Calculated properties

At the PBEsol level, Na2LiMg3Sb3 (sodium lithium magnesium antimonide) (P-6, no. 174) shows a volume of 25.6 Å^3/atom. Experiment gives CdTe (F-43m) a volume of 34.01 Å³/atom (diffraction). At the PET-OMAD-S (machine-learned potential) level, cadmium telluride (Cmc2_1, no. 36) shows a volume of 34.3 Å^3/atom. At the r²SCAN level, intermetallic LiNiCuSn (F-43m, no. 216) shows a volume of 13.8 Å^3/atom. Experimentally, NaClO3 (P21/c) has a volume of 14.67 Å³/atom (diffraction). At the r²SCAN level, sodium chlorate (R3, no. 146) shows a volume of 14.3 Å^3/atom. In the lab, HfN (Fm-3m) at ambient pressure shows a volume of 11.53 Å³/atom (diffraction). At the PBE level, rock-salt hafnium nitride (at 5 GPa) shows a volume of 11.3 Å^3/atom. According to PBEsol, intermetallic W3Nb (Pm-3m, no. 221) has a volume of 16.5 Å^3/atom. According to r²SCAN, Ba2Mg14Al3 (R-3m) has a volume of 24.8 Å^3/atom. In experiments on Nb3Ga (Pm-3n), the volume is 17.21 Å³/atom (diffraction). At the LAK level, A15 Nb3Ga (Pm-3n, no. 223) shows a volume of 18.2 Å^3/atom. At the PET-MAD-S 1.6+D3(BJ) (machine-learned potential) level, LiAsCl6 (R-3, no. 148) shows a volume of 21.7 Å^3/atom. As measured, InCl (P213) has a volume of 29.56 Å³/atom (diffraction). At the r2SCAN+rVV10 level, indium(I) chloride (Cmcm, no. 63) shows a volume of 28.1 Å^3/atom. According to r²SCAN, TlPd2S3 (thallium palladium sulfide) (P-3m1, no. 164) has a volume of 21.7 Å^3/atom. According to r2SCAN+U, Sr2CrWO6 (strontium chromium tungsten oxide) (I4/m, no. 87) has a volume of 12.2 Å^3/atom. At the r²SCAN level, intermetallic TiTaCu2 (Pmmm, no. 47) shows a volume of 14.4 Å^3/atom. According to r²SCAN, LaCoNi4H6 (lanthanum cobalt nickel hydride) (P3m1, no. 156) has a volume of 8.7 Å^3/atom. Experiment gives Te (P3221) a volume of 33.77 Å³/atom (diffraction). According to PBEsol, tellurium (Pm-3m, no. 221) has a volume of 31.2 Å^3/atom. According to vdW-DF-cx, Li4PdPt3H4 (lithium palladium platinum hydride) (P4/mmm, no. 123) has a volume of 9.7 Å^3/atom. Measurements on UMo13P9 (P-6m2) find a volume of 14.57 Å³/atom (diffraction). According to r²SCAN, UMo13P9 (P-6m2) has a volume of 14.6 Å^3/atom. In experiments on ZrC (Fm-3m) at ambient pressure, the volume is 12.98 Å³/atom (298 K, diffraction). At the PBE level, B1 zirconium carbide (at 6 GPa) shows a volume of 12.7 Å^3/atom. According to PBEsol, TiAl2Si (I-4m2) has a volume of 14.5 Å^3/atom. At the PET-OMat-S (machine-learned potential) level, D022 vanadium trialuminide shows a volume of 14.7 Å^3/atom. At the HSE06 level, Ba2SrTeO6 (Fm-3m, no. 225) shows a volume of 15.8 Å^3/atom. As measured, Pt (Fm-3m) has a volume of 15.09 Å³/atom (diffraction). According to PBE, fcc platinum has a volume of 15.6 Å^3/atom. According to MACE-MPA-0 (machine-learned potential), Ag2In3 (P-3m1) has a volume of 23.8 Å^3/atom. Measurements on CdSe (P63mc) at ambient pressure find a volume of 28.05 Å³/atom (diffraction). At the PBE level, wurtzite cadmium selenide (at 4 GPa) shows a volume of 27.9 Å^3/atom.